orthorhombic cesium lanthanum mercury sulfide CsLaHgS3 (#63)
functional: r2SCAN + SOC
valence-band spin splitting: 0.00 meV
valence-band spin-splitting coefficient α: 0.00 eV Å
conduction-band spin splitting Δc: 0.00 meV
spin-splitting coefficient αCB: 0.00 eV Å

amorphous Hf0.9B0.1O1.95 on monolayer MoS2
functional: r2SCAN
remark: a learned potential made the glass; this method failed its lab check
dielectric film density: 8.177 g/cm3
electronic contribution to the insulator's dielectric constant: 3.828

chalcopyrite magnesium silicon arsenide, under 0.5 GPa pressure
functional: B1WC
theoretical Eg (direct): 1.874 eV
experimental value: MgSiAs2 (I-42d) at ambient pressure: band gap = 1.83 eV

monoclinic gold tin antimonide Au3Sn2Sb2 (#12), (110) slab, 8.1 Å slab
functional: HSE06
theoretical E_gap: 0.0 eV

KLiMnI4 (I-4)
functional: HSE06
magnitude of the largest Mn magnetic moment within atomic spheres: 4.56 Bohr magnetons

orthorhombic Cs2SiP2 (#72), positive charge carriers (holes)
functional: HSE06 + SOC
largest ratio of power factor to scattering time at 300 K: 4.8 ×10¹⁰ W/(m K² s)
largest ratio of power factor to scattering time at 600 K: 14 ×10¹⁰ W/(m K² s)
largest ratio of power factor to scattering time at 900 K: 21 ×10¹⁰ W/(m K² s)

monoclinic barium cerium yttrium oxide Ba2CeYO6 (#14)
functional: r2SCAN
electric field gradient Vzz at Ba: -6.75 ×10²¹ V/m²
EFG asymmetry parameter η at the Ba site: 0.12
magnitude of e²qQ/h at the Ba site: 38.5 MHz
highest Ba NQR frequency: 19.3 MHz
electric field gradient Vzz at Y: -1.30 ×10²¹ V/m²
EFG asymmetry parameter η at the Y site: 0.92

YScO2Se (P21/m), at 600 K
functional: r2SCAN
third-order anharmonic force in classically sampled thermal configurations as a percent of the harmonic force: 21
percent of heat-carrying phonon scattering due to four-phonon processes: 10
coherences' conductivity κC as a percentage of total lattice thermal conductivity: 10

monoclinic CmTiO3Cl (#12)
functional: r2SCAN
net magnetic moment: 0.00 μB per formula unit

wurtzite AlSb (P63mc)
functional: r2SCAN+rVV10
shear modulus G: 31 GPa
Young's modulus: 80 GPa
experimental value: AlSb (F-43m): shear modulus = 33 GPa (polycrystal, 298 K), Young's modulus = 83 GPa (polycrystal, 298 K)

tetragonal Mg-Hf compound Mg4Hf (#139)
functional: r2SCAN
plasma frequency: 4.94 eV
square root of the mean-square Fermi velocity: 6.58 ×10⁵ m/s
ρλ: 14.1 ×10⁻¹⁶ Ω m²
minimum plasma frequency: 3.36 eV
max. plasma freq.: 5.56 eV
ρ × λ (best axis): 11.3 ×10⁻¹⁶ Ω m²

tetragonal cesium zinc thallium fluoride CsZnTlF4 (#107), +1% [001] uniaxial strain
functional: HSE06
theoretical E_gap: 5.4 eV

RaZr(AsO4)2 (C2/m)
functional: r2SCAN shifted to the HSE06 gap
zero-frequency electronic refractive index: 1.73
high-frequency relative permittivity: 2.98
589 nm refractive index: 1.75
Δn (long-wavelength limit): 0.041
birefringence at 589 nm: 0.043
Abbe coefficient: 49

orthorhombic scandium tantalum phosphide ScTaP (#62)
functional: r2SCAN
bulk modulus B0: 158 GPa

delta′-NbN (P63/mmc)
functional: r2SCAN+rVV10
density of states within about 0.2 eV of the Fermi energy: 0.182 states/eV per atom
average Fermi velocity: 4.534 10⁵ m/s

I4/mcm Mo5Ge3(101) grown on P4/ncc Sr3SiO5(110)
functional: r2SCAN+rVV10
remark: this method failed a lab check: work of separation
work of separation W_sep: 1.36 J/m2